We ran r2SCAN meta-GGA on marcasite-type FeSe2 (Pnnm) (at 300 K) and found that its a-axis lattice thermal conductivity is 28 W/(m K), its lattice thermal conductivity κl in the b direction is 25 W/(m K) and its κ_lat (c axis) is 30 W/(m K). As measured, FeSe2 (Pnnm) has a thermal conductivity of 7.96 W/(m K) (polycrystal, 99.7% dense, 300 K, less the electrons' part, laser flash).
When an AgNb0.75Sb0.25O3/CaHfO3 heterostructure (substrate: SrTiO3(001)) is calculated with a dielectric-dependent hybrid + spin-orbit coupling, the valence band step from CaHfO3 to AgNb0.75Sb0.25O3 is 0.899 eV, the theoretical energy gap of AgNb0.75Sb0.25O3 is 2.557 eV and the theoretical energy gap of CaHfO3 is 6.712 eV.
We ran PBEsol + spin-orbit coupling on Sc5Sb4Te (I4/m, tetragonal) and found that its room-temperature resistivity is 19.0 uOhm cm.
When Na2Al2SnS6 (C2/m) is calculated with r2SCAN meta-GGA, the theoretical Eg^dir (with SOC) is 2.31 eV.
We ran r2SCAN meta-GGA on LaPtGa3 (I-4m2) and found that its mean La Bader volume is 22.1 Å3, its mean Pt Bader volume is 24.5 Å3 and its mean Ga Bader volume is 17.2 Å3.
When CdBe4Te5 (I-4m2, tetragonal) is calculated with r2SCAN with independent particles and HSE06's gap, where absorption reaches 1 per μm (remark: 0.90 eV above the gap), the optical absorption edge taken at α = 1 μm⁻¹ is 3.23 eV.
When SrPdGaSn (R3m, rhombohedral) is calculated with r2SCAN meta-GGA, the nearest-neighbour Pd–Ga distance is 2.57 Å, the nearest-neighbour Pd–Sn distance is 2.78 Å and the nearest-neighbour Sr–Ga distance is 3.29 Å.
We ran r2SCAN+U shifted to the HSE06 gap on TlBa2Cr2F11 (I4/mmm, tetragonal) and found that its energy at which direct absorption first reaches 1 per micrometre is 6.00 eV, its theoretical absorption onset relative to the band gap is 0.11 eV, its energy at which direct absorption first reaches 10 per micrometre is 6.83 eV, its direct absorption coefficient at 589 nm is 0.00 per μm and its photovoltaic efficiency limit of a 0.5 μm film from direct optical transitions is 0.0 %.
When Be on Y's site in cubic Y2O3 (Ia-3) (site 8a at 0 0 0) is calculated with HSE06 hybrid DFT, the no-phonon line energy for electron trapping by the defect in charge state 0 is 4.48 eV, the Franck–Condon shift for electron capture at charge 0 is 1.29 eV, the average phonon energy ⟨ħω⟩ for electron trapping at a defect of charge 0 is 48 meV, the lower bound to the Huang-Rhys S factor for electron capture at a centre in charge state 0 is 27.1, the classical activation energy for non-radiative electron capture by a centre of charge 0 is 1.97 eV and the Eem (radiative e⁻ capture, initial charge 0) is 3.19 eV.
When Re on Hf's site in amorphous HfSiO4 is calculated with HSE06 hybrid DFT (remark: this method missed its lab check; a learned potential made the glass), the σ of the vertical level E − EV over sites, q = -1 → 0 is 0.59 eV.
When KErTe2 (R-3m) is calculated with r2SCAN+rVV10, the specific heat cv at 298 K is 0.211 J g⁻¹ K⁻¹.
We ran HSE06 hybrid DFT on AcScRuO6 (P312, trigonal) and found that its theoretical band gap Eg is 0.46 eV.
We ran r2SCAN meta-GGA on Sr5Ag2Au (I4/mcm, tetragonal) and found that its interband contribution to ε2 at 0.5 eV is 66, its interband contribution to ε2 at 0.75 eV is 51, its interband contribution to ε2 at 1 eV is 35, its interband contribution to ε2 at 1.25 eV is 20, its interband contribution to ε2 at 1.5 eV is 16 and its interband contribution to ε2 at 2 eV is 7.7.
When In3TeSeS2 (P-1) (P-1 order with 60% unlike pairs) is calculated with r2SCAN meta-GGA, the density of states within about 0.4 eV of the Fermi energy is 0.207 states/eV per atom and the relative energy vs. the P-1 ordering with 80% heteroatomic pairs is 0.927 meV atom⁻¹.
When Mn2Pd3Au4 (C2/m) is calculated with r2SCAN meta-GGA, the elastic tensor component C44 is 65.5 GPa, the elastic tensor component C55 is 42.9 GPa, the elastic tensor component C66 is 63.9 GPa, the elastic tensor component C15 is 17.1 GPa, the elastic tensor component C25 is 1.5 GPa and the elastic tensor component C35 is -18.4 GPa.
When RuCuAl2 (P63mc, hexagonal) is calculated with TM (remark: doubtful), the density of states within about 0.2 eV of the Fermi energy is 0.452 states/eV per atom.
We ran r2SCAN meta-GGA on Ti3Mn2Rh (P4/mmm, tetragonal) and found that its mean Ti Bader volume is 9.8 Å3, its mean Mn Bader volume is 16.4 Å3 and its mean Rh Bader volume is 19.8 Å3.
We ran r2SCAN+rVV10 on V2MoSe2S4 (P3m1) and found that its spin polarization P of the electric current is 1 %.
When CuMoSbO6 (P42nm) is calculated with r2SCAN+U, the n-type DOS effective mass is 1.9 m_e, the conduction band effective density of states Nc at 300 K is 6.4e+19 cm⁻³, the spacing of the two lowest conduction bands in the spin channel of the CBM is 0.00 eV, the energy offset to the CBM of the other spin channel is 1.12 eV, the hole effective mass mh* is 6.4 m_e and the effective hole mass for density of states calculations is 7.4 m_e.
We ran r2SCAN+rVV10 on CH4N6 (P21/c, monoclinic) and found that its shear modulus is 8.0 GPa, its Young's modulus (Y) is 21.1 GPa, its Poisson's coefficient ν is 0.32, its ρ is 1.69 g/cm^3, its bulk modulus B is 17.7 GPa and its A^U is 17.
We ran RPA@PBEsol on D022-Mn3Ga (remark: doubtful: it includes the strain energy of another functional's geometry) and found that its formation energy is -0.20 eV atom⁻¹.
When CaLaFeCrO6 (Pc) is calculated with r2SCAN+U, the E_hull is 30 meV atom⁻¹ and the ρ is 5.59 g/cm^3.
We ran r2SCAN+rVV10 on O0.6667Te0.3333 glass (remark: a learned potential made the glass; this method failed its lab check; its conductivities tend to be low) and found that its kAF (T = 100 K) is 0.310 W/(m K), its kAF (T = 150 K) is 0.395 W/(m K), its kAF (T = 200 K) is 0.455 W/(m K), its kAF (T = 250 K) is 0.498 W/(m K), its kAF (T = 400 K) is 0.569 W/(m K) and its kAF (T = 500 K) is 0.591 W/(m K).
When NaZnSiO3(OH) (P212121, orthorhombic) is calculated with r2SCAN meta-GGA, the root-mean-square displacement of hydrogen atoms along a at 298 K is 0.150 Å, the rms vibrational amplitude of H in the b direction at 298 K is 0.125 Å, the u_rms,∥c(H, 298 K) is 0.151 Å, the root-mean-square displacement of silicon atoms along a at 298 K is 0.082 Å, the rms vibrational amplitude of Si in the b direction at 298 K is 0.081 Å and the u_rms,∥c(Si, 298 K) is 0.079 Å.
We ran r2SCAN meta-GGA on Ba3NbSn2O9 (P-3m1, trigonal) (remark: without LO-TO splitting) and found that its highest Γ-point phonon frequency is 638 cm-1.
We ran r2SCAN meta-GGA on CaAuIn3 (I4mm) and found that its bare plasma frequency ωpl is 5.41 eV, its rms Fermi velocity ⟨v_F²⟩^(1/2) is 9.89 ×10⁵ m/s, its ρλ is 17.3 ×10⁻¹⁶ Ω m², its plasma frequency along the direction where it is lowest is 3.58 eV, its largest principal value of ωp is 6.13 eV and its resistivity scaling figure of merit ρλ for the best axis is 13.8 ×10⁻¹⁶ Ω m².
We ran r2SCAN+rVV10 with HSE06 band edges on the Ba3Nb2O8(01-12)/BAs(110) interface and found that its valence band step from BAs to Ba3Nb2O8 is -2.94 eV and its conduction band step from BAs to Ba3Nb2O8 is 1.49 eV.
We ran DFT (PBEsol) on NbWRhAl (P4mm, tetragonal) (remark: without LO-TO splitting) and found that its highest Γ-point phonon frequency is 334 cm-1.
We ran r2SCAN meta-GGA on ScHf3Ni2 (Pmc21, orthorhombic) and found that its L* value is 74, its colour parameter a* is 2, its b* value is 3 and its CIELAB chroma C* is 4.
We ran r2SCAN meta-GGA on Sr3ScZn4 (P4/mmm, tetragonal) and found that its worst-axis resistivity scaling figure of merit ρ0 × λ is 66.9 ×10⁻¹⁶ Ω m².
We ran r2SCAN meta-GGA on CaMg2AsP (P3m1) and found that its u_rms,∥c(Ca, 298 K) is 0.094 Å, its rms displacement of Ca perpendicular to c at 298 K is 0.097 Å, its u_rms,∥c(Mg, 298 K) is 0.094 Å, its rms displacement of Mg perpendicular to c at 298 K is 0.093 Å, its u_rms,∥c(As, 298 K) is 0.085 Å and its rms displacement of As perpendicular to c at 298 K is 0.082 Å.
When MgSnS2 (P4/nmm) is calculated with DFT (PBEsol), the formation energy is -0.91 eV atom⁻¹.